Calculated properties

Within HSE06+BSE, Sr2ScNbO6 (space group Fm-3m) is found to have a binding energy of the lowest direct exciton of 0.524 eV and a refractive index at 589 nm with excitons of 2.280.

Within HSE06+BSE, Rb2Ca2H4ClF (space group I4/mmm) is found to have a binding energy of the lowest direct exciton of 0.934 eV, an energy of the lowest bright exciton of 3.306 eV and a refractive index at 589 nm with excitons of 1.866.

Within HSE06+BSE, CBrN (space group Pmmn) (+1.6% isotropic strain within the (010) plane) is found to have a binding energy of the lowest direct exciton of 2.578 eV, an energy of the lowest bright exciton of 3.954 eV and a refractive index at 589 nm with excitons of 1.753.

As measured, Nb2O5 (B, C2/c) has a refractive index of 2.64 (at 632.8 nm). Nb2O5 (niobium pentoxide) (space group P-1) was studied in G0W0+BSE, where its binding energy of the lowest direct exciton equals 0.667 eV, its energy of the lowest bright exciton equals 4.292 eV and its refractive index at 589 nm with excitons equals 2.263.

TiSnO4 (space group I-4m2) (+3% isotropic strain within the (001) plane) was studied in HSE06+BSE, where its binding energy of the lowest direct exciton equals 0.715 eV, its energy of the lowest bright exciton equals 3.429 eV and its refractive index at 589 nm with excitons equals 2.315.

ScKF4 (space group P4/mmm) was studied in HSE06+BSE, where its binding energy of the lowest direct exciton equals 2.391 eV, its energy of the lowest bright exciton equals 5.957 eV and its refractive index at 589 nm with excitons equals 1.581.

LaCN2Cl (space group P21/m) was studied in HSE06+BSE (remark: doubtful), where its binding energy of the lowest direct exciton equals 0.808 eV, its energy of the lowest bright exciton equals 4.116 eV and its refractive index at 589 nm with excitons equals 2.252.

HZnOF (space group Pmn21) was studied in G0W0+BSE, where its binding energy of the lowest direct exciton equals 0.723 eV, its energy of the lowest bright exciton equals 5.051 eV and its refractive index at 589 nm with excitons equals 1.644.

Within HSE06+BSE, C10H10Cl2CdN6O2 (space group P-1) (under 1 GPa pressure) is found to have a binding energy of the lowest direct exciton of 2.002 eV.

ScLu2AlO6 (space group C2/m) (in the ScIn2AlO6 lattice) was studied in HSE06+BSE (remark: doubtful), where its binding energy of the lowest direct exciton equals 0.558 eV and its refractive index at 589 nm with excitons equals 2.060.

TiSi3O8 (space group Cmmm) was studied in HSE06+BSE, where its binding energy of the lowest direct exciton equals 0.743 eV and its refractive index at 589 nm with excitons equals 2.048.

As measured, unstrained LuPO4 (I41/amd) has a refractive index of 1.675 (at 589 nm, in the basal plane). Within HSE06+BSE, zircon-type lutetium phosphate (-1.5% strain applied along the [001] axis) (remark: doubtful) is found to have a binding energy of the lowest direct exciton of 2.215 eV, an energy of the lowest bright exciton of 5.942 eV and a refractive index at 589 nm with excitons of 1.862.

Experiment gives unstrained TiO2 (anatase, I41/amd) a refractive index of 2.554 (at 589 nm). Experiment gives unstrained TiO2 (rutile, P42/mnm) an exciton binding energy of 4 meV (1.6 K, approximate, 1s exciton peak below main edge, wavelength-modulated optical absorption). Within HSE06+BSE, TiO2 (titanium dioxide) (space group Pna21) (+2% strain applied along the [010] axis) is found to have a binding energy of the lowest direct exciton of 0.997 eV, an energy of the lowest bright exciton of 3.934 eV and a refractive index at 589 nm with excitons of 1.942.

Within HSE06+BSE, HfMo2O8 (hafnium molybdate) (space group P-3m1) is found to have a binding energy of the lowest direct exciton of 1.447 eV, an energy of the lowest bright exciton of 3.632 eV and a refractive index at 589 nm with excitons of 2.039.

LaAlP2O6 (space group R-3m) was studied in G0W0+BSE (remark: doubtful), where its binding energy of the lowest direct exciton equals 1.288 eV, its energy of the lowest bright exciton equals 4.555 eV and its refractive index at 589 nm with excitons equals 2.051.

Ca2TeF2 (space group I4/mmm) (in the Sr2TeF2 lattice) was studied in HSE06+BSE, where its binding energy of the lowest direct exciton equals 0.499 eV and its energy of the lowest bright exciton equals 2.459 eV.

Measurements on unstrained SiO2 (amorphous) find a refractive index of 1.458 (visible). Measurements on unstrained SiO2 (α-quartz, P3121) find an exciton binding energy of 0.6 eV (single crystal, approximate, absorption edge minus first exciton peak). Within HSE06+BSE, beta-cristobalite silica (space group I-42d) (+2.4% isotropic strain within the (100) plane) is found to have a binding energy of the lowest direct exciton of 1.345 eV and a refractive index at 589 nm with excitons of 1.503.

Within HSE06+BSE, SnH3Cl (space group Cmc21) is found to have a binding energy of the lowest direct exciton of 1.135 eV, an energy of the lowest bright exciton of 4.942 eV and a refractive index at 589 nm with excitons of 1.921.

BSiSbN4 (space group R3) (in the BSiPN4 lattice) was studied in HSE06+BSE, where its binding energy of the lowest direct exciton equals 0.716 eV, its energy of the lowest bright exciton equals 4.703 eV and its refractive index at 589 nm with excitons equals 1.985.

Within HSE06+BSE, Be2CdZn2S5 (space group R3m) is found to have a binding energy of the lowest direct exciton of 0.262 eV, an energy of the lowest bright exciton of 2.961 eV and a refractive index at 589 nm with excitons of 2.453.

Measurements on H2 (P63/mmc) at ambient pressure find a refractive index of 1.13 (at 514 nm, 4.4 K). H (hydrogen) (space group I4/mmm) (under 2 GPa pressure) was studied in HSE06+BSE, where its binding energy of the lowest direct exciton equals 2.421 eV, its energy of the lowest bright exciton equals 7.971 eV and its refractive index at 589 nm with excitons equals 1.521.

Within HSE06+BSE, CsSnSbBr6 (space group P312) is found to have a binding energy of the lowest direct exciton of 1.021 eV and an energy of the lowest bright exciton of 2.567 eV.

RbSrCO3F (space group P-6m2) was studied in HSE06+BSE, where its binding energy of the lowest direct exciton equals 2.026 eV and its refractive index at 589 nm with excitons equals 1.613.

Within HSE06+BSE, CaC2N2S2 (space group C2/c) is found to have a binding energy of the lowest direct exciton of 1.369 eV and a refractive index at 589 nm with excitons of 2.074.